First-principles data

| Formula | Symmetry | System | Functional | Remark | Result | observed |
|---|---|---|---|---|---|---|
| L12 PdCu₃ | Pm3̄m, cubic | - | optB86b-vdW | - | N(E) within ~0.2 eV of EF 0.379 states/eV per atom | - |
| ZrRuN | P4/nmm | - | DFT (r2SCAN) | - | N(E) within ~0.2 eV of EF 0.621 states/eV per atom; spin polarisation in the vicinity of the Fermi level -4.53 %; highest spin moment of any atom 0.512 μB | - |
| cubic AgCNi₃ | Pm3̄m, cubic | - | DFT (PBEsol) | - | N(E) within ~0.2 eV of EF 0.911 states/eV per atom; spin polarisation in the vicinity of the Fermi level 10.15 %; highest spin moment of any atom 0.155 μB | - |
| fluorite-type gold dialuminide | - | at a pressure of 7.5 GPa | DFT (PBEsol) | - | N(E) within ~0.2 eV of EF 0.295 states/eV per atom; average vF 10.93 10⁵ m/s; Drude plasma energy ħω_p averaged over directions 7.737 eV; orientationally averaged ρλ figure of merit 9.812 10⁻¹⁶ Ω m² | - |
| B1 scandium(III) nitride | - | under uniaxial strain of -1% in the [001] direction | DFT (PBEsol) | - | N(E) within ~0.2 eV of EF 0.030 states/eV per atom; strain energy 1.406 meV atom⁻¹; σ_uniaxial (tensile > 0) -4.061 GPa | - |
| hexagonal beryllium (Be) | P6₃/mmc, hexagonal | - | DFT-LDA | - | N(E) within ~0.2 eV of EF 0.068 states/eV per atom | - |
| tetragonal TaIrNiAl | P4mm, tetragonal | - | DFT (r2SCAN) | - | N(E) within ~0.2 eV of EF 0.529 states/eV per atom; average vF 5.097 10⁵ m/s; G_VRH 113.8 GPa; aggregate Young's modulus Y (VRH) 293.6 GPa; elastic stiffness constant C11 373.3 GPa; elastic stiffness constant C12 160.5 GPa | - |
| rhombohedral Cd₅Sn | R32, rhombohedral | - | DFT (PBE) | doubtful: the k-mesh, or the interpolation on it, may be too coarse | N(E) within ~0.2 eV of EF 0.432 states/eV per atom | - |
| NaCl-type scandium monoarsenide | - | - | DFT (PBEsol) | - | N(E) within ~0.2 eV of EF 0.139 states/eV per atom; G_VRH 57.04 GPa; aggregate Young's modulus Y (VRH) 142.1 GPa; elastic stiffness constant C11 214.8 GPa; elastic stiffness constant C12 32.16 GPa; elastic stiffness constant C44 41.23 GPa | - |
| NiAs-type IrSn | - | (0001) plane strained biaxially by -0.8% | DFT (r2SCAN) | - | N(E) within ~0.2 eV of EF 0.357 states/eV per atom; average vF 8.689 10⁵ m/s; Drude plasma energy ħω_p averaged over directions 6.529 eV; basal-plane Drude plasma energy ħω_p 7.070 eV; ħω_p,c 5.284 eV; orientationally averaged ρλ figure of merit 11.10 10⁻¹⁶ Ω m² | - |
| rock-salt SnSb | Fm-3m | - | DFT (PBE) | - | N(E) within ~0.2 eV of EF 0.468 states/eV per atom; average vF 13.10 10⁵ m/s | - |
| ε-tantalum(III) nitride | P6̄2m, hexagonal | - | LAK | - | N(E) within ~0.2 eV of EF 0.079 states/eV per atom | - |
| NaCl-type scandium monobismuthide | - | - | DFT (PBEsol) | - | N(E) within ~0.2 eV of EF 0.198 states/eV per atom; average vF 6.413 10⁵ m/s; G_VRH 33.80 GPa; aggregate Young's modulus Y (VRH) 86.45 GPa; elastic stiffness constant C11 150.5 GPa; elastic stiffness constant C12 22.42 GPa | - |
| Sn2GeC | Cm | - | MS2 | - | N(E) within ~0.2 eV of EF 0.435 states/eV per atom; average vF 6.302 10⁵ m/s | - |
| tetragonal TaMo₂ | I4/mmm, tetragonal | - | DFT (r2SCAN) | - | N(E) within ~0.2 eV of EF 0.391 states/eV per atom; average vF 8.487 10⁵ m/s | - |
| Cu3Au-type Pt₃Zn | - | - | DFT (PBEsol) | - | N(E) within ~0.2 eV of EF 0.847 states/eV per atom; average vF 4.493 10⁵ m/s; Drude plasma energy ħω_p averaged over directions 6.467 eV; orientationally averaged ρλ figure of merit 6.780 10⁻¹⁶ Ω m² | - |
| rhombohedral Ir₃Sn₂S₂ | R3̄m, rhombohedral | - | DFT (PBEsol) | - | N(E) within ~0.2 eV of EF 0.352 states/eV per atom; G_VRH 66.11 GPa; aggregate Young's modulus Y (VRH) 170.5 GPa; elastic stiffness constant C11 236.9 GPa; elastic stiffness constant C12 102.4 GPa; elastic stiffness constant C13 75.57 GPa | - |
| NaGaSSe | - | 2D slab | DFT (PBE) | - | N(E) within ~0.2 eV of EF 1.153 states/eV per atom | - |
| TiMo3 | P2/m | on the lattice of WMo3 | LDA (VWN) | - | N(E) within ~0.2 eV of EF 0.828 states/eV per atom; average vF 4.454 10⁵ m/s | - |
| orthorhombic InAl₃ | Pmmm, orthorhombic | - | DFT-LDA | - | N(E) within ~0.2 eV of EF 0.415 states/eV per atom | - |
| trigonal RuTi₂C₂N | P3̄m1, trigonal | lattice parameters set to HfTi₂C₂N values | DFT (r2SCAN) | - | N(E) within ~0.2 eV of EF 0.798 states/eV per atom | - |
| tetragonal Nb₂Hf₂C₃ | I4/mmm, tetragonal | lattice parameters set to Nb₂W₂C₃ values | DFT (PBEsol) | - | N(E) within ~0.2 eV of EF 0.565 states/eV per atom | - |
| tetragonal Ti₂NbCN₂ | I4mm, tetragonal | lattice parameters set to Hf₂NbCN₂ values | DFT-LDA | - | N(E) within ~0.2 eV of EF 0.383 states/eV per atom | - |
| LaHg2 | P6/mmm | - | MS2 | - | N(E) within ~0.2 eV of EF 0.709 states/eV per atom; average vF 5.480 10⁵ m/s | - |
| cubic LiAg₇ | Fm3̄m, cubic | lattice parameters set to LiPd₇ values | DFT (PBE) | - | N(E) within ~0.2 eV of EF 0.282 states/eV per atom | - |
| ScAu2Al | Fm-3m | - | DFT (PBEsol) | - | N(E) within ~0.2 eV of EF 0.446 states/eV per atom; average vF 7.033 10⁵ m/s; G_VRH 25.67 GPa; aggregate Young's modulus Y (VRH) 72.30 GPa; elastic stiffness constant C11 151.2 GPa; elastic stiffness constant C12 121.7 GPa | - |
| tetragonal Zr₂CN | P4/mmm, tetragonal | - | DFT (PBEsol) | - | N(E) within ~0.2 eV of EF 0.251 states/eV per atom; average vF 8.020 10⁵ m/s; Drude plasma energy ħω_p averaged over directions 6.092 eV; basal-plane Drude plasma energy ħω_p 5.948 eV; ħω_p,c 6.369 eV; orientationally averaged ρλ figure of merit 11.31 10⁻¹⁶ Ω m² | - |
| rock-salt hafnium(III) nitride | Fm3̄m, cubic | (110) plane strained biaxially by +1.2% | DFT (PBEsol) | - | N(E) within ~0.2 eV of EF 0.307 states/eV per atom; average vF 10.71 10⁵ m/s; Drude plasma energy ħω_p averaged over directions 9.159 eV; orientationally averaged ρλ figure of merit 6.620 10⁻¹⁶ Ω m²; strain energy 5.645 meV atom⁻¹; mean biaxial stress (tension positive) 6.307 GPa | HfN (Fm-3m): plasma energy = 8.01 eV (film, 295 K, Drude-Lorentz fit to published optical spectra) |
| bcc molybdenum | - | under biaxial strain of +1.6% in the (001) plane, other dimensions fixed | PW91 | - | N(E) within ~0.2 eV of EF 0.660 states/eV per atom; average vF 7.475 10⁵ m/s; Drude plasma energy ħω_p averaged over directions 8.252 eV; basal-plane Drude plasma energy ħω_p 8.234 eV; ħω_p,c 8.289 eV; orientationally averaged ρλ figure of merit 6.294 10⁻¹⁶ Ω m² | Mo (Im-3m): product of resistivity and mean free path = 6.2 10⁻¹⁶ Ω m² (film, 295 K, by Fuchs' model, Fuchs-Sondheimer fit of resistivity against thickness); unstrained Mo (Im-3m): plasma energy = 7.46 eV (by Drude fit to optical constants), plasma energy = 5.78 eV (from infrared Drude fit, optical) |
| WMoN2 | P-6m2 | - | DFT (r2SCAN) | - | N(E) within ~0.2 eV of EF 0.513 states/eV per atom; average vF 6.367 10⁵ m/s; Drude plasma energy ħω_p averaged over directions 7.704 eV; basal-plane Drude plasma energy ħω_p 7.345 eV; ħω_p,c 8.375 eV; orientationally averaged ρλ figure of merit 5.597 10⁻¹⁶ Ω m² | - |
| NbOS | - | 2D slab, bilayer, one layer rotated by 180°, O directly above S | PBE+D3(BJ) | - | N(E) within ~0.2 eV of EF 1.194 states/eV per atom; adhesion energy between the two layers 0.340 J/m2 | - |
| Nb2SiAs | P63/mmc | - | DFT (PBEsol) | - | N(E) within ~0.2 eV of EF 0.407 states/eV per atom; G_VRH 84.68 GPa; aggregate Young's modulus Y (VRH) 216.8 GPa; elastic stiffness constant C11 229.9 GPa; elastic stiffness constant C12 114.8 GPa; elastic stiffness constant C13 134.8 GPa | - |